Q: What does DFT (r2SCAN) give for ordered Ba₀.₅Sr₀.₅Y₂CuO₅ (space group Pmc2₁, orthorhombic)?
A: The V/N is 13 Å³ per atom.

Q: What does DFT (r2SCAN) give for Ca₂Cu₃AlGe₄ (space group C222, orthorhombic)?
A: The V/N is 18 Å³ per atom.

Task: estimate the DFT (r2SCAN) result for Pb₂HfO₆ (space group P2/c, monoclinic).
Answer: V/N 13 Å³ per atom

Q: What does DFT (r2SCAN) give for Rb₃GdV₂O₈ (space group P3̄m1, trigonal)?
A: The V/N is 18 Å³ per atom.

Task: estimate the DFT (r2SCAN) result for MnCoGa₂ (space group P4/mmm, tetragonal).
Answer: V/N 13 Å³ per atom
Experiment gives MnCoGa2 (Fm-3m) a volume of 12.47 Å³/atom (diffraction).

Q: What does DFT (r2SCAN) give for Zn2SnO4 (space group P4122)?
A: The V/N is 12 Å³ per atom.

Task: estimate the HISS result for TiMoN (space group P4/nmm, tetragonal).
Answer: V/N 11 Å³ per atom

Q: What does DFT (r2SCAN) give for CoNi4 (space group I4/m)?
A: The V/N is 11 Å³ per atom.

Q: What does OFR2 give for MoPd₅ (space group P6̄2m, hexagonal)?
A: The V/N is 15 Å³ per atom.

Task: estimate the DFT (r2SCAN) result for Pb3P6O6N8 (space group P-3).
Answer: V/N 12 Å³ per atom

Task: estimate the hybrid DFT (HSE06) result for beta-Na2S2 (space group P63/mmc).
Answer: V/N 22 Å³ per atom
Experimentally, Na2S2 (R-3m) has a volume of 26.23 Å³/atom (diffraction).

Q: What does DFT (r2SCAN) give for CaSnO₃ (space group I4/mcm, tetragonal)?
A: The V/N is 13 Å³ per atom.
Experimentally, CaSnO3 (Pm-3m) has a volume of 10.97 Å³/atom (diffraction).

Task: estimate the LC-ωPBE result for Cs3NaMoWO8 (space group P3m1).
Answer: V/N 21 Å³ per atom

Q: What does DFT (r2SCAN) give for Cs₂KNa₂ReO₆ (space group C2/m, monoclinic)?
A: The V/N is 19 Å³ per atom.

Task: estimate the DFT (PBEsol) result for ordered AgZnAl₀.₅Ga₀.₅Te₃ (space group P1, triclinic).
Answer: V/N 29 Å³ per atom

Q: What does DFT (LDA) give for MgSnAsSb (space group R3m, rhombohedral)?
A: The V/N is 30 Å³ per atom.

Task: estimate the r2SCAN+rVV10 result for Ac₃Mg₂Zn₉ (space group Immm, orthorhombic).
Answer: V/N 21 Å³ per atom

Q: What does DFT (PBEsol) give for KZrTe2 (space group R3m) (remark: doubtful: it relaxed to a cell whose proportions differ from the given one's by over 8%)?
A: The V/N is 30 Å³ per atom.

Q: What does AM05 give for ordered LiSrBr₀.₅Cl₂.₅ (space group P1, triclinic)?
A: The V/N is 25 Å³ per atom.

Q: What does HSE12s give for ordered TiPtSn₀.₅Si₀.₅ (space group P4̄m2, tetragonal)?
A: The V/N is 18 Å³ per atom.

Task: estimate the hybrid DFT (HSE06) result for Cu2HgSnTe4 (space group I-42m).
Answer: V/N 30 Å³ per atom

Task: estimate the DFT (r2SCAN) result for MgHf₂Sn (space group P4/mmm, tetragonal).
Answer: V/N 21 Å³ per atom

Task: estimate the DFT (r2SCAN) result for Cu₂ZnAl (space group P4/mmm, tetragonal).
Answer: V/N 13 Å³ per atom

Task: estimate the DFT (r2SCAN) result for SrCuMg₃₀O₃₂ (space group P4/mmm, tetragonal).
Answer: V/N 10 Å³ per atom